DFT results

When PbGeSi3 (R3m) is calculated with HISS, the density of states N(E) averaged over approximately E_F ± 0.2 eV is 0.090 states/eV per atom.
When MnFe4Co4Ni (P4mm) (+3% uniaxial strain along [110]) is calculated with GAM, the density of states N(E) averaged over approximately E_F ± 0.2 eV is 1.006 states/eV per atom, the spin polarization near the Fermi level is -64.99 % and the maximum local spin moment is 3.115 μ_B.
We ran optB88-vdW on BaIrO3 (P63mc) and found that its density of states N(E) averaged over approximately E_F ± 0.2 eV is 0.510 states/eV per atom.
We ran r²SCAN on Ga3Al2PSb4 (R3m) (-3.6% uniaxial strain along [11-20]) and found that its density of states N(E) averaged over approximately E_F ± 0.2 eV is 0.016 states/eV per atom, its energy difference ΔE with respect to the unstrained lattice is 10.41 meV per atom and its σ_uniaxial (tensile > 0) is -3.471 GPa.
When VRuNi2 (P4/mmm) is calculated with SOGGA, the density of states N(E) averaged over approximately E_F ± 0.2 eV is 0.938 states/eV per atom, the ⟨v_F⟩ is 2.316 10⁵ m/s, the Hill shear modulus is 133.6 GPa, the polycrystalline Young's modulus (Hill) is 344.0 GPa, the C11 is 377.3 GPa and the C12 is 239.3 GPa.
We ran TM on Ag2AsS3 (Imm2) ((100) biaxial strain, ε = -4.5%) (remark: doubtful: it relaxed to a cell whose proportions differ from the given one's by over 8%) and found that its density of states N(E) averaged over approximately E_F ± 0.2 eV is 0.673 states/eV per atom, its energy difference ΔE with respect to the unstrained lattice is 19.95 meV per atom and its avg. in-plane stress (+ = tension) is -2.894 GPa.
When YRuSb2 (P4/nmm) is calculated with r²SCAN, the density of states N(E) averaged over approximately E_F ± 0.2 eV is 0.364 states/eV per atom.
We ran LDA on O'3-sodium nickelate ((001) biaxial strain, ε = +1.5%) and found that its density of states N(E) averaged over approximately E_F ± 0.2 eV is 0.356 states/eV per atom, its ⟨v_F⟩ is 1.425 10⁵ m/s, its spin polarization near the Fermi level is 91.59 %, its maximum local spin moment is 0.686 μ_B, its energy difference ΔE with respect to the unstrained lattice is 4.042 meV per atom and its avg. in-plane stress (+ = tension) is 4.618 GPa. In experiments on unstrained NaNiO2 (monoclinic Jahn-Teller distorted layered structure, C2/m), the ordered moment is 1 μB (powder, for Ni, neutron diffraction).
When Ca2Rh3Ni (R-3m) (+2% strain along [1-100], no Poisson relaxation) is calculated with WC, the density of states N(E) averaged over approximately E_F ± 0.2 eV is 0.936 states/eV per atom.
We ran r²SCAN on HfIrSi5 (P4/mmm) (keeping the HfIrGa5 lattice) and found that its density of states N(E) averaged over approximately E_F ± 0.2 eV is 0.614 states/eV per atom.
We ran optB86b-vdW on Ru3Pt2Ni (C2/m) and found that its density of states N(E) averaged over approximately E_F ± 0.2 eV is 1.246 states/eV per atom.
We ran GGA-PBEsol on the (100) facet of ScPdAuAg (I-4m2) (6.0-Å-thick slab) and found that its density of states N(E) averaged over approximately E_F ± 0.2 eV is 0.831 states/eV per atom.
When the (10-10) facet of Sc3IrRh2Sn3 (P-62m) (12.8-Å-thick slab) is calculated with HSE, the density of states N(E) averaged over approximately E_F ± 0.2 eV is 0.537 states/eV per atom.
We ran HSEsol on a (110)-oriented film of MnNi2Al3 (approx. thickness 8 Å, Zn instead of the outermost Al) and found that its density of states N(E) averaged over approximately E_F ± 0.2 eV is 0.294 states/eV per atom and its maximum local spin moment is 4.141 μ_B.
We ran BLYP on Ti2NbN3 (Immm) and found that its density of states N(E) averaged over approximately E_F ± 0.2 eV is 0.446 states/eV per atom.
We ran GGA-PBEsol on SrY3Mg4 (P4/mmm) (keeping the SrCa3Mg4 lattice) and found that its density of states N(E) averaged over approximately E_F ± 0.2 eV is 1.239 states/eV per atom, its Hill shear modulus is 16.02 GPa, its polycrystalline Young's modulus (Hill) is 39.55 GPa, its C11 is 56.84 GPa, its C12 is -2.48 GPa and its C13 is 19.93 GPa.
We ran WC on the (110) facet of V2CoPd (P4/mmm) (7.4-Å-thick slab) and found that its density of states N(E) averaged over approximately E_F ± 0.2 eV is 1.097 states/eV per atom.
When CrB-type nickel monoboride is calculated with AM05, the density of states N(E) averaged over approximately E_F ± 0.2 eV is 0.289 states/eV per atom and the ⟨v_F⟩ is 4.453 10⁵ m/s.
When ScPdAuSn (F-43m) is calculated with r2SCAN+SOC, the density of states N(E) averaged over approximately E_F ± 0.2 eV is 0.379 states/eV per atom and the ⟨v_F⟩ is 6.603 10⁵ m/s.
We ran LDA on Sr2CuO3 (Immm) (-1.2% biaxial strain in the (001) plane) and found that its density of states N(E) averaged over approximately E_F ± 0.2 eV is 0.121 states/eV per atom.
We ran GGA-PBEsol on Sm4SbSe3 (I4/mmm) and found that its density of states N(E) averaged over approximately E_F ± 0.2 eV is 4.837 states/eV per atom, its spin polarization near the Fermi level is 99.04 % and its maximum local spin moment is 5.596 μ_B.
When Rh2Pt5 (C2/m) is calculated with r²SCAN, the density of states N(E) averaged over approximately E_F ± 0.2 eV is 1.786 states/eV per atom.
When RhCo8 (I4/mmm) is calculated with HSE, the density of states N(E) averaged over approximately E_F ± 0.2 eV is 0.407 states/eV per atom, the spin polarization near the Fermi level is -48.89 % and the maximum local spin moment is 2.034 μ_B.
When NiNbTe (P3m1) (keeping the NiSbTe lattice) is calculated with r2SCAN+SOC, the density of states N(E) averaged over approximately E_F ± 0.2 eV is 0.537 states/eV per atom, the maximum local spin moment is 0.733 μ_B and the largest single-atom μ_orb (magnitude) is 0.014 μ_B.